First-principles data

Crystal  Symmetry  Case  Theory  Remark  Total (electronic + ionic) dielectric constant  lab value
monoclinic Fe₄Ti₂O₉  Cc  -  r2SCAN+U, with HSE06's ε∞  -  24.7  -
tetragonal rutile tin(IV) oxide  -  -  r2SCAN+D3  -  11.1  static permittivity = 14 (cassiterite, natural mineral grains)
chalcopyrite cadmium germanium diphosphide  I4̄2d  -  r2SCAN  -  13.2  static permittivity = 12.02 (chalcopyrite)
MoS2  P-6m2  -  r2SCAN and r2SCAN+rVV10  -  10.3  MoS2 (2H, P63/mmc): static permittivity = 6.28 (along c, infrared reflectivity)
orthorhombic Rb₂SnSb₂  Ibam  -  PBEsol  doubtful  13.6  -
orthorhombic SrZn₂O₃  Immm  -  r2SCAN  -  21.4  -
Bi2Se2S  R3m  -  r2SCAN and r2SCAN+rVV10  -  57.9  -
trigonal AcHgO₆I  P312  +3% (0001) biaxial strain, out-of-plane dimension fixed  PBEsol  doubtful  18.8  -
defect chalcopyrite cadmium aluminum selenide  I4̄  -  PBEsol  -  9.3  -
rhombohedral NaLiSn₂Br₆  R3  -  PBEsol  -  23.4  -
MgTlBiCl6  P312  +1.2% biaxial strain in the (11-20) plane  PBEsol  -  11.1  -
CdHgO2  P63/mmc  -  r2SCAN+D3(BJ)-ATM  doubtful  8.4  -
orthorhombic GaHBr  Immm  -  PBEsol  doubtful  20.6  -
orthorhombic AgBiSF₂  Cmcm  -  r2SCAN  -  58.6  -
monoclinic calcium hafnium oxide (CaHfO₃)  C2/m  -  r2SCAN  -  12.2  -
K3Ta2SbO9  P-3m1  -  PBEsol  doubtful: two programs disagree under PBEsol  33.2  -
monoclinic Ba₂CrO₅  C2/m  -  r2SCAN0  -  11.4  -
Ca3Mn2Si3O12  I41/a  -  r2SCAN+U and PBEsol+U  -  10.3  -
cubic RbGaH₄  F4̄3m  -  r2SCAN  -  5.4  -
RbAuCl4  C2/c  -  r2SCAN and r2SCAN+rVV10  -  5.1  -
monoclinic La₃BiO₃  C2/m  -  r2SCAN  -  28.7  -
triclinic NaEu(C₂O₄)(SO₃)·3H₂O  P1̄  -  PBEsol+U  -  6.3  -
orthorhombic Cu₂ZnGeSe₂S₂  Pmn2₁  -  r2SCAN  -  10.9  -
m-lanthanum orthoniobate  -  +1.2% equibiaxial strain in (001)  PBEsol  -  25.7  unstrained LaNbO4 (C2/c): static permittivity = 19.3 (powder, microwave dielectric measurement)
orthorhombic strontium diazide (Sr(N₃)₂)  Fddd  -  r2SCAN  -  6.1  static permittivity = 8.3
orthorhombic chromium antimony trisulfide (CrSbS₃)  Pnma  -  r2SCAN+rVV10 and PBEsol+U  -  31.8  -
cubic praseodymium stannate (Pr₂Sn₂O₇)  Fd3̄m  -  r2SCAN  -  16.8  -
4H-plumbous iodide  -  -  r2SCAN and r2SCAN+rVV10  -  16.2  PbI2 (hexagonal, P-3m1): static permittivity = 21
CsCaScF6  P-6  -  PBEsol  -  13.1  -
monoclinic TaMo₂O₈  Cm  -  r2SCAN+U and HSE06  -  13.2  -
monoclinic Si₂SeS₃  Cm  -  r2SCAN and r2SCAN+rVV10  -  5.3  -
orthorhombic MgHg₃Te₄  Pmn2₁  -  r2SCAN and r2SCAN+rVV10  -  15.9  -